Simulation summary

Q: What does HSE06 give for TlUF6 [R-3]?
A: The largest spin moment on one atom is 0.856 μB.

Task: estimate the SOGGA result for the (110) surface plane of Fe2HfF8 [I-42m] (t_film = 7.0 Å).
Answer: largest spin moment on one atom 3.675 μB

Task: estimate the PBEsol+U result for CuMnO2 [P-1] (uniaxially strained by -0.5% along [100]).
Answer: largest spin moment on one atom 3.800 μB
Experimentally, unstrained CuMnO2 (triclinic low-temperature crednerite (C-1 setting), P-1) has an ordered moment of 3.03 μB (for Mn, 4 K, neutron powder diffraction).

Task: estimate the HSE06 result for Na2BiFeO4 [P2/m] (in the unit cell of Na2TlFeO4).
Answer: largest spin moment on one atom 4.145 μB

Task: estimate the PBEsol result for Y2VO5 [C2/c].
Answer: largest spin moment on one atom 0.694 μB

Task: estimate the PBEsol result for the (110) surface plane of HfFe2Ge [Fm-3m] (t_film = 12.5 Å) (remark: doubtful).
Answer: largest spin moment on one atom 0.603 μB

Q: What does HSE03 give for FeN [I4/mmm]?
A: The largest spin moment on one atom is 3.677 μB.

Q: What does PBEsol give for AcCuTeO6 [P312] (sheared by +3.6% between the [11-20] and [0001] axes)?
A: The largest spin moment on one atom is 0.930 μB, the energy relative to the unstrained cell is 3.334 meV/atom and the shear stress is 2.184 GPa.

Q: What does PBEsol give for InMnVF6 [P312] (-2.4% uniaxial strain along [11-20])?
A: The largest spin moment on one atom is 4.117 μB, the energy relative to the unstrained cell is 0.232 meV/atom and the uniaxial stress, positive in tension is -0.661 GPa.

Q: What does HSE06 give for ScTiTa2O8 [P2]?
A: The largest spin moment on one atom is 0.871 μB.

Q: What does PBEsol give for InCrFCl2 [P4/mmm] (parallel (FM) spin order)?
A: The largest spin moment on one atom is 3.628 μB, the density of states within about 0.4 eV of the Fermi level is 0.171 states/eV per atom and the spin polarisation near the Fermi level is 98.94 %.

Task: estimate the LDA result for Mn3WO6 [R-3] (uniaxially strained by -0.5% along [11-20]) (remark: not the ground state).
Answer: largest spin moment on one atom 4.256 μB
In the lab, unstrained Mn3WO6 (Ni3TeO6-type, R3) shows an ordered moment of 4.4 μB (for Mn, 5 K, neutron powder diffraction).